Simulation summary

When Zr in Cu at 300 °C is calculated with VASP (PBE), the vacancy–solute binding energy is 0.335 eV, the ΔV_rel(solute) is 12.9 Å3, the hopping attempt frequency is 4.64 THz and the log10 solute diff. coeff. (cm2/s) is -14.89. When AuBaBi (110) (F4̄3m) is calculated with r2SCAN meta-GGA, the γ_surf is 0.35 J m⁻². When T2-Al₂C₂Mg ([112̄0] axis strained uniaxially by +2%) is calculated with PET-OMat-S (machine-learned potential), the volume per atom is 11.7 Å³/atom. In the lab, unstrained Al2C2Mg (P-3m1) shows a volume of 11.49 Å³/atom (298 K, diffraction). We ran r2SCAN+rVV10 on CsPbBr₃ (cesium lead bromide) (P6₃/mmc) and found that its density ρ is 4.96 g cm⁻³, its decomposition energy ΔEd (compound minus competing phases) is 45 meV atom⁻¹ and its cohesion energy is 3.11 eV per atom. As measured, CsPbBr3 (orthorhombic, Pnma) has a density of 4.86 g/cm³. We ran r2SCAN meta-GGA on As₂Ni₃Se₂ (P3̄m1) and found that its volume per atom is 16.4 Å³/atom. We ran r2SCAN+U on Co3Cr2F15 (Pnma) and found that its magnetization M is 0.00 μ_B/atom. We ran r2SCAN meta-GGA on Gd2Si2B (Cmcm) (remark: the magnetic order is undecided) and found that its magnetization M is 0.00 μ_B/atom. We ran GGA-PBE on ordered Si₀.₅Ge₀.₅ (112̄0) (R3̄m) (H-terminated 5.9 Å slab) and found that its calculated minimum direct energy gap is 1.570 eV. We ran r2SCAN+rVV10 on cinnabar-type mercury telluride and found that its volume per atom is 30.8 Å³/atom. When HgTe (F-43m) is measured, the volume is 34.01 Å³/atom (diffraction). We ran GGA-PBEsol on La2N (I41/amd) and found that its density ρ is 6.75 g cm⁻³ and its N(EF) is 0.89 per eV per atom. We ran GGA-PBEsol on RuAl (ruthenium aluminide) (Pm3̄m) (at the lattice parameters of NiAl) and found that its mean distance to the closest neighbouring atom is 2.478 Å and its average nearest-neighbor distance at the 8-coordinate Ru site is 2.478 Å. When alpha-aluminum fluoride (10 GPa) is calculated with GGA-PBEsol, the lattice parameter a is 4.540 Å, the unit cell dimension c is 12.53 Å, the density ρ is 3.740 g cm⁻³, the mean distance to the closest neighbouring atom is 1.797 Å, the shortest Al–neighbor distance in the first coordination shell is 1.797 Å and the largest Al–ligand distance in the first coordination shell is 1.797 Å. Experimentally, AlF3 (R-3c) at ambient pressure has a = 4.925, c = 12.448 Å (diffraction). Experimentally, AlF3 (trigonal, R-3c) at ambient pressure has a density of 3.1 g/cm³. When zinc-blende GaSb (F-43m) is calculated with PET-MAD-S 1.6 (machine-learned potential) (remark: without LO-TO splitting), the maximum zone-center phonon frequency (no LO-TO splitting) is 222 cm-1. Measurements on it find a highest zone-centre phonon of 225.6 cm⁻¹ (zinc blende, Raman scattering). When Ge₄InNi₂Tm₄ (C2/m) is calculated with GGA-PBEsol, the f → unoccupied band transition energy within Hubbard-I is 4.8 eV. We ran our DFT code (PBEsol) on HfO2: the (−111) surface of monoclinic HfO2 with 4 H added and 1 O removed, structure b67700 and found that its energy referenced to the starting point is -1.53 eV. We ran isotropic Eliashberg theory in PBEsol on PbSeTh (P4/nmm) and found that its superconducting Tc within the isotropic approximation to Eliashberg theory is 0.0 K. We ran learned potential, on a structure that it relaxed and DFT didn't on ordered RuGe₀.₅Si₀.₅ (110) (Fm3̄m) and found that its E_ads(H) (MLIP relaxation and energy) is -0.21 eV, its MLIP adsorption energy of CH₃ (MLIP-relaxed structure) is 0.74 eV and its adsorption energy difference E_ads(H) − E_ads(CH₃) from MLIP relaxations is -0.95 eV. We ran r2SCAN+rVV10 on H₃KSe₁₀Si₄ (P1̄) and found that its volume per atom is 25.3 Å³/atom. We ran non-SCC DFTB (tight binding) on a (001)-oriented surface of Si₂C (disilicon carbide) (Fd3̄m) (t_film = 6.1 Å) and found that its γ_surf is 0.47 J m⁻². We ran r2SCAN meta-GGA on Al₆MgP₆Te (P6₃) and found that its decomposition energy ΔEd (compound minus competing phases) is 74 meV atom⁻¹. When bcc tungsten is calculated with r2SCAN meta-GGA, the volume per atom is 16.0 Å³/atom. Experimentally, it has a volume of 15.85 Å³/atom (diffraction). We ran r2SCAN meta-GGA on Na₂SbF₅ (sodium pentafluoroantimonate(III)) (P1) and found that its self-trapping energy EST of a hole is 1.48 eV and its self-trapped hole level depth is 3.40 eV. We ran r2SCAN+rVV10 on Cu₃Nb₂S₈Tl₃ (C2) and found that its density ρ is 5.45 g cm⁻³, its decomposition energy ΔEd (compound minus competing phases) is -7 meV atom⁻¹ and its cohesion energy is 4.35 eV per atom. We ran PBEsol+DMFT at 600 K, paramagnetic on Cr2SeS2 (C2/c) (double counting: following, kelvin: 600) and found that its paramagnetic DFT+DMFT gap is 0.6 eV, its largest long-lived local moment along one axis in paramagnetic DMFT is 3.1 Bohr magnetons and its largest instantaneous local magnetic moment along one axis from DMFT is 3.32 Bohr magnetons.